Simulation summary

Within WC, Li₂PdSb (F4̄3m) is found to have a formation energy of -0.67 eV per atom.
Within r²SCAN+U, MgV₂O₂F₆ (P1) is found to have a distance to the convex hull of 63 meV atom⁻¹ and a theoretical density of 3.01 g/cc.
SrZn(SeO₃)₂ (P2₁/c) was studied in r2SCAN, where its vibrational frequency with the highest IR intensity equals 669 cm⁻¹, its highest infrared intensity among the vibrational modes equals 722 km/mol, its summed IR intensity ΣI_IR equals 4457 km/mol and its highest polar LO phonon frequency equals 877 cm⁻¹.
Fe₉Mo₃Co₂ (Amm2) was studied in MACE-MPA-0 (machine-learned potential), where its energy of mixing ΔE_mix (reference states: Fe₆Co and Mo₆Co, both in space group I4/mmm) equals 80.27 meV atom⁻¹.
Within r2SCAN, PdPt₁₂Cu₃ (P4/mmm) is found to have a CIELAB lightness L* of 89, a CIELAB a* of 0.00, a color parameter b* of 4 and a metric chroma C*ab of 4.
Electrons in Cs3ZnH5 (I4/mcm) was studied in r²SCAN + spin-orbit coupling, where its S at carrier concentration 1e+18 cm⁻³ and T = 900 K equals -709 μV/K, its S at carrier concentration 1e+19 cm⁻³ and T = 900 K equals -511 μV/K, its S at carrier concentration 1e+20 cm⁻³ and T = 900 K equals -315 μV/K and its S at carrier concentration 1e+21 cm⁻³ and T = 900 K equals -134 μV/K.
Rb₄NpF₁₀ (I4/m) was studied in r2SCAN, where its V/N equals 20.3 Å³/atom.
HfZr3 (P63/mmc) was studied in r2SCAN, where its shear modulus of elasticity equals 46 GPa and its E equals 120 GPa.
Within r2SCAN, Ba₂Ir (P6₃mc) is found to have a formation energy of -0.15 eV per atom.
pyrophanite (MnTiO3) (R-3) was studied in r²SCANh (remark: in its own antiferromagnetic order), where its total magnetic moment per atom equals 0.00 μ_B/atom.
C₁₂H₉BrN₂ (P1̄) was studied in r²SCAN+rVV10, where its distance to the convex hull equals 202 meV atom⁻¹, its E_coh per atom equals 5.23 eV per atom and its theoretical density equals 1.72 g/cc.
Within r2SCAN, dicyanogen (Pbca) is found to have a bulk modulus of 5 GPa. In experiments on C2N2 (Pnnm), the bulk modulus is 365 GPa (single crystal, single-crystal XRD on decompression).
Within r2SCAN, Ag₂Ta₃TeS₆ (Amm2) is found to have a theoretical density of 7.61 g/cc.
Within r2SCAN, Cs₂InSb (P2₁/m) (under uniaxial strain of -1% in the [010] direction) (remark: doubtful) is found to have an electron effective mass of 1.01 m_e.
Within r2SCAN, CuAlTiS4 (Imma) is found to have a second-order elastic constant C44 of 57.3 GPa, a second-order elastic constant C55 of 51.8 GPa and a second-order elastic constant C66 of 30.8 GPa.
cadmium sulphide (R3m) was studied in r2SCAN, where its powder d_eff equals 9.30 pm/V, its largest nonlinear optical coefficient d with fundamental and second harmonic polarised in the same direction equals 14.8 pm/V and its Miller coefficient equals 0.106 pm/V.